First-principles data

OsBr2Cl8 (C2/m) was studied in r2SCAN+rVV10, where its states at the Fermi level per eV per atom of its element (Os 5d) equals 0.64, its states at the Fermi level per eV per atom of its element (Br 4p) equals 0.27 and its states at the Fermi level per eV per atom of its element (Cl 3p) equals 0.21.

monoclinic F6GaNiPd (C2/c) (at T = 600 K) was studied in r2SCAN+U, where its lattice thermal conductivity equals 1.7 W/(m K), its isotopically pure lattice thermal conductivity equals 1.7 W/(m K), its lattice thermal conductivity in 100 nm grains equals 1.5 W/(m K), its lattice thermal diffusivity equals 0.56 mm²/s, its isochoric heat capacity equals 2.97 MJ/(m³ K) and its heat capacity weighted anharmonic linewidth percent of frequency equals 5.7.

the fluorite CaF2(110)/rutile IrO2(100) interface was studied in r2SCAN+rVV10 (remark: this method missed its lab check), where its static permittivity of the film's bulk crystal along the normal equals 7.05 and its electronic permittivity of the film's bulk crystal along the normal equals 2.20.

Within r2SCAN+rVV10, K2CaThSe4 (P2/m) is found to have a mean on site force constant (K) of 36 N/m, a mean on site force constant (Ca) of 76 N/m, a mean on site force constant (Th) of 171 N/m and a mean on site force constant (Se) of 81 N/m.

monoclinic Au2SeY6 (P21/c) was studied in DFT-r2SCAN, where its resistivity times mean free path along worst axis equals 56.8 ×10⁻¹⁶ Ω m² and its spin polarisation of current equals -33 %.

cubic BaF6KRh (F-43m) was studied in DFT-r2SCAN, where its electron density of states mass equals 4.5 m_e, its effective density of conduction states at 300 K equals 2.4e+20 per cm³, its distance to the next conduction band equals 0.34 eV, its hole mass equals 8.6 m_e, its hole density of states mass equals 27 m_e and its effective density of valence states at 300 K equals 3.6e+21 per cm³.

Experiment gives CuGeO3 (orthorhombic, Pmma) a bulk modulus of 39.5 GPa (hydrostatic pressure medium, high-pressure X-ray diffraction). monoclinic CuGeO3 (P21/c) was studied in DFT-r2SCAN, where its highest mode slope equals 4.8 cm-1/GPa, its highest mode Gruneisen parameter equals 1.10, its least Gruneisen parameter of modes from 50 cm-1 equals 0.2 and its bulk modulus equals 178 GPa.

Within TPSS, delafossite CuGaO2 (remark: doubtful: it includes the strain energy of another functional's geometry) is found to have a formation energy of -1.35 eV/atom.

Within DFT-r2SCAN, tetragonal Pt2Si (I4/mmm) (shear strain of +3.6% between the [110] and [001] directions) is found to have a lowest optical phonon at the zone centre (negative if imaginary) of 136.1 cm⁻¹.

tetragonal F5K2Pd (P4/mmm) was studied in DFT-r2SCAN, where its magnetic moment equals 0.00 μB/atom.

Within r2SCAN+rVV10, P63/mmc Zr(10-10) on P63/mmc YSF(0001) (remark: this method failed a lab check: work of separation) is found to have a work of separation of 1.39 J/m².

Within rigid-ion Morse (force field), orthorhombic BaO5Ti2 (Pnma) ([010] axis strained uniaxially by -0.8%) is found to have an energy relative to the unstrained cell of 0.357 meV/atom and a uniaxial stress, positive in tension of -1.063 GPa.

CsUTe2Cl (P21/m) was studied in r2SCAN+rVV10, where its field gradient Vzz (Cs) equals -6.08 ×10²¹ V/m², its field gradient's asymmetry (Cs) equals 0.04, its quadrupole coupling size (Cs) equals 0.504 MHz, its highest NQR line (Cs) equals 0.108 MHz, its field gradient Vzz (Cl) equals 3.06 ×10²¹ V/m² and its field gradient's asymmetry (Cl) equals 0.81.

HfTa4Ir5 (P4/mmm) was studied in DFT-r2SCAN, where its wavelength (dip in reflectance) equals 740 nm and its reflectance (dip in reflectance) equals 36 %.

When FTl (P4/nmm) at ambient pressure is measured, the volume is 21.91 Å³/atom (diffraction). Within rVV10, tetragonal FTl (P4/nmm) (external pressure of 0.5 GPa) is found to have a volume of 21.1 Å³/atom.

Within DFT-r2SCAN, orthorhombic CoNb (Cmcm) is found to have an elastic constant (C11) of 285 GPa, an elastic constant (C12) of 101 GPa, an elastic constant (C13) of 156 GPa, an elastic constant (C22) of 348 GPa, an elastic constant (C23) of 141 GPa and an elastic constant (C33) of 293 GPa.